DFT results

At the r²SCAN+rVV10 with HSE06 band edges level, F_S in Mg3Se2S [Cc] (at the allowed chemical potentials that minimize its formation energy) shows an E_form at the VBM (q = +1) of -1.13 eV, an E_form at the VBM (q = 0) of 1.93 eV and an E_form at the VBM (q = -1) of 5.44 eV.
At the r²SCAN level, La2MgPd4Si3 [P-4m2] shows a λ at the reflectance dip of 400 nm and a R_min at the reflectivity dip of 31 %.
According to r²SCAN, the (001) surface of Cu6Zn6Ge [I4/mmm] has a work function φ of 4.94 eV.
At the HSE06 level, Ba3PoO6 [P2_1/c] shows a calculated E_g of 3.31 eV.
According to r²SCAN+rVV10, Cs2Ga2As2O [C2/m] (temp. 300 K) has a κ-weighted median phonon group velocity for transport along the least conductive direction of 1.1 km s⁻¹ and a median heat-carrier lifetime in the least thermally conductive direction of 22 ps.
At the r²SCAN level, CaAg2 [Cmcm] shows a Ca-site V_zz of -0.97 ×10²¹ V/m², a (V_xx − V_yy)/V_zz at the Ca site of 0.26, a Ca quadrupolar coupling constant C_Q (absolute value) of 0.959 MHz and a highest zero-field quadrupole resonance frequency of the Ca nuclei of 0.204 MHz.
At the r²SCAN level, ZrO2 [P4_2/nmc] (ε_biax = -1% in the (100) plane) (remark: without LO-TO splitting) shows an ω_max(Γ) of 663 cm⁻¹. Experimentally, unstrained ZrO2 (tetragonal, P42/nmc) has a highest zone-centre phonon of 648 cm⁻¹ (powder, Raman spectroscopy).
At the r²SCAN+U level, Co(SO4)2 [P1] shows a formation enthalpy of -1.20 eV per atom.
At the r²SCAN level, Sr8GaGe2 [C2/m] shows an average volume per atom of 37.5 Å³ per atom.
At the r²SCAN level, La2Pt4Ga3P [P-4m2] shows a second-order elastic constant C11 of 176 GPa, a second-order elastic constant C12 of 89.9 GPa, a second-order elastic constant C13 of 121 GPa, a second-order elastic constant C33 of 176 GPa, a second-order elastic constant C44 of 45.0 GPa and a second-order elastic constant C66 of 1.1 GPa.
At the r²SCAN level, LaYPtCu [Amm2] shows a (ρλ)_max (worst transport axis) of 18.9 ×10⁻¹⁶ Ω m².
At the HSE06 + spin-orbit coupling level, holes in SrTeS2 [C2/c] shows a maximum S²σ/τ at 300 K of 29 ×10¹⁰ W/(m K² s), a maximum S²σ/τ at 600 K of 37 ×10¹⁰ W/(m K² s) and a maximum S²σ/τ at 900 K of 40 ×10¹⁰ W/(m K² s).